First-principles data

Crystal & Symmetry & System & Theory & Remark & Result & measured \\
\hline
Ge3Ta5 & I4/mcm & - & MS2 & - & a-axis length 6.585 Å; cell length c 11.936 Å & a = 6.599, c = 12.01 Å (α) \\
GaHfNiPt & P-6m2 & - & DFT (PBEsol) & - & bulk elastic modulus 187 GPa & - \\
lithium hexafluoroarsenate & R-3 & Ge_As & r2SCAN with HSE06 band edges & further charges may be stable & E(-1/0) - E_VBM 3.94 eV; E_CBM - E(-1/0) 4.43 eV & - \\
HfIn2Li2Pt2Ti & P-4m2 & - & DFT (r2SCAN) & - & ΔE_hull 3 meV atom⁻¹; atomization energy per atom 4.58 eV per atom; density ρ 10.88 g cm⁻³; formation energy per atom including spin-orbit coupling -0.786 eV per atom & - \\
Al3Au7 & P63mc & - & DFT (r2SCAN) & - & real part of the relative permittivity at 633 nm -12; imaginary part of the relative permittivity at 633 nm 20 & - \\
alpha-aluminum fluoride & R-3c & (0001) face, outermost layer a half layer of F, subsurface Al, from the bulk band edges & hybrid DFT (HSE06) & - & surface ionisation energy 14.36 eV & - \\
LaYO3(100) [Pnma] on top of AlInAs2(112) [P-4m2] [zincblende (110)] & - & - & r2SCAN+rVV10 with HSE06 band edges & - & band offset VBM(LaYO3) − VBM(AlInAs2) -2.50 eV; band offset CBM(LaYO3) − CBM(AlInAs2) 2.46 eV & - \\
Bi2La4N2S & C2/m & - & r2SCAN+rVV10 & - & unscreened free-electron (Drude) plasma energy 2.05 eV; lowest bare plasma energy over all polarisations 0.58 eV; lowest volume plasmon energy Ep 12.46 eV; solar absorptivity of the opaque material 69 %; VLT (10 nm film) 48 %; width of the hyperbolic region 0.32 eV & - \\
CeZrPd4Si4 & P4/mmm & - & DFT (r2SCAN) & - & net spin moment 0.00 μB/atom & - \\
BaO3 & Aea2 & - & DFT (r2SCAN) & - & elastic constant C11 69.3 GPa; elastic constant C12 60.6 GPa; elastic constant C13 26.3 GPa; elastic constant C22 112 GPa; elastic constant C23 44.8 GPa; elastic constant C33 77.0 GPa & - \\
hexagonal zinc indium sulfide & P-3m1 & - & hybrid DFT (HSE06) & - & computed direct band gap 1.05 eV; computed band gap in the presence of spin-orbit coupling 1.02 eV & ZnIn2S4 (hexagonal, P63mc): band gap = 2.4 eV (powder, UV-vis diffuse reflectance); ZnIn2S4 (phase not stated): optical gap = 2.58 eV (powder, direct Tauc plot, solvothermal in ethylene glycol at 120 C, diffuse reflectance) \\
C4GePb5 & I-4m2 & - & AM05 & - & near-Fermi-level density of states (DOS, window half-width ≈ 0.2 eV) 0.132 states/eV per atom & - \\
Ca8Pd2Zn & Cm & - & DFT (r2SCAN) & - & bulk resistivity times mean free path along the axis where the product is largest 33.8 ×10⁻¹⁶ Ω m² & - \\
Mn4MoTi5 & P4/mmm & - & DFT (r2SCAN) & - & plasma energy 3.56 eV; rms band velocity at the Fermi level 2.50 ×10⁵ m/s; product of resistivity and mean free path 10.6 ×10⁻¹⁶ Ω m²; smallest intraband plasma frequency 0.98 eV; largest principal plasma frequency 4.31 eV; ρλ along the most favorable axis 7.28 ×10⁻¹⁶ Ω m² & - \\
BaCu2Zn & R3m & - & DFT (r2SCAN) & - & magnitude of the Zn quadrupole coupling constant 25.6 MHz; maximum zinc nuclear quadrupole resonance (NQR) frequency 7.68 MHz & - \\
CuIr3Mg4 & I4/mmm & - & DFT (r2SCAN) & - & total DOS at the Fermi energy calculated with SOC 0.49 per eV per atom; atomisation energy per atom including spin-orbit effects 4.01 eV per atom & - \\
melt-quenched amorphous Si0.68Al0.32O0.75N0.72 & - & - & r2SCAN+rVV10 & a learned potential made the glass; this method failed its lab check; its conductivities tend to be low & kAF (T = 100 K) 0.486 W/m-K; kAF (T = 150 K) 0.761 W/m-K; kAF (T = 200 K) 0.969 W/m-K; kAF (T = 250 K) 1.12 W/m-K; kAF (T = 400 K) 1.40 W/m-K; kAF (T = 500 K) 1.49 W/m-K & - \\
BaCaLa2Se4 & P2/m & - & r2SCAN+rVV10 & - & R(450 nm) 11 %; R(550 nm) 9 %; R(633 nm) 13 %; R(650 nm) 13 % & - \\
MnIn2S2Se2 & C2 & - & DFT (r2SCAN) & - & largest local spin magnetic moment μ_spin 4.363 μ_B & - \\
BaNi2Sn2 & P4/nmm & - & DFT (r2SCAN) & - & R(450 nm) 37 %; R(550 nm) 44 %; R(633 nm) 53 %; R(650 nm) 54 % & - \\
Cs2RbTiF6 & I4/m & S substituting for F (6-fold site), 1 in 18 & SevenNet-0 (machine-learned potential) & - & substitutional energy 2.30 eV & - \\
RbPbInCl4 & I4mm & - & r2SCAN+rVV10 shifted to the HSE06 gap & - & direct absorption edge (α = 1 μm⁻¹) 3.39 eV; computed optical absorption onset relative to Eg 0.01 eV; direct absorption edge (α = 10 μm⁻¹) 4.01 eV; α at 589 nm (direct transitions only) 0.00 per μm; theoretical maximum power conversion efficiency of a 0.5 μm thick solar cell from direct absorption 1.7 % & - \\
trigonal selenium & - & - & MS-B86bl & - & computed Eg 1.55 eV & band gap = 1.79 eV (hexagonal (grey, metallic), 300 K) \\
Sc2InAlN4 & P4mm & - & DFT (PBEsol) & - & average volume per atom 10.9 Å3/atom & - \\